Calculated properties

Compound  Space group  Case  Method  Remark  Result  experimental value
Ni4IrPt4  I4/mmm  -  r2SCAN  -  d ln μ/d ln V of the magnetic moment μ 0.98; hydrostatic bulk modulus 243 GPa  -
Sc4PdAl12  No. 229  -  r2SCAN  -  shear modulus G 66.8 GPa; modulus of elasticity in tension 163 GPa; Poisson's ratio 0.22; density 3.45 g/cm3; hydrostatic bulk modulus 96.9 GPa; universal elastic anisotropy index 0.00  -
Ni2AuGa2  No. 127  -  r2SCAN  metallic, and in good metals electrons carry most of the heat  bulk/shear modulus ratio 3.19; speed of longitudinal sound waves 4.51 km s⁻¹; S-wave velocity VS 2.12 km s⁻¹; average elastic wave velocity vm 2.39 km s⁻¹; Debye temperature θD 300 K; minimum lattice thermal conductivity 0.87 W/m·K  -
SnC  R-3m  (11-20) surface, 7.1 Å film  r2SCAN  -  surface formation energy 0.48 J/m^2  -
Rb2BaCaCl6  No. 14  -  r2SCAN+rVV10  -  CBM effective mass 0.44 m0  -
Os11IrSi12  P1  -  r2SCAN, quasi-harmonic to first order  -  r²SCAN orientation-averaged coefficient of linear thermal expansion at 300 K 3.8 ×10⁻⁶ K⁻¹; mean linear CTE (300–1000 K, r2SCAN) 4.1 ×10⁻⁶ K⁻¹; Grüneisen γ (300 K, r²SCAN) 0.88; isochoric temperature derivative of pressure at 300 K from r2SCAN 2.37 MPa/K  -
orthorhombic BaCu2Se2  -  -  r2SCAN  -  calculated band-gap energy 0.99 eV  band gap = 1.63 eV (diffuse reflectance)
P63/mmc Hf(10-10) on R-3 Ba2BiSbO6(10-11)  -  -  r2SCAN+rVV10 with HSE06 band edges  this method failed a lab check: a barrier's change between two metals on one substrate  hole barrier height 2.47 eV  -
MgCu5  No. 12  (100) surface plane, d_slab = 3.9 Å  SG4  -  E_vac − EF 4.31 eV  -
UV2O8  No. 62  -  r2SCAN  -  Vzz(U) 91.9 ×10²¹ V/m²; EFG asymmetry parameter η at the U site 0.25; Vzz(V) -2.73 ×10²¹ V/m²; EFG asymmetry parameter η at the V site 0.46; V quadrupolar coupling magnitude 3.43 MHz; highest-frequency V NQR line 0.719 MHz  -
Sc2MoAl2Ga  No. 12  +5.4% shear deformation between [010] and [100]  r2SCAN  -  mean distance to the closest neighbouring atom 2.761 Å; smallest first-neighbour distance of scandium 3.030 Å; largest Sc–ligand distance in the first coordination shell 3.398 Å  -
Bi2CuSbO6  No. 14  Bi-on-Cu antisite defect (BiCu)  r2SCAN with HSE06 band edges  further charges may be stable  ZPL energy for hole capture by the 0 charge state 1.68 eV; Franck-Condon shift dFC for capture of a hole by a center of charge 0 0.78 eV; ⟨ħω⟩ (h⁺ capture, initial q = 0) 27 meV; classical activation barrier to radiationless hole capture at a centre of charge 0 0.26 eV; emission maximum assuming radiative hole capture by a center of charge 0 0.89 eV; photoluminescence linewidth at 300 K for recombination of a valence-band hole with the defect in charge state 0 0.49 eV  -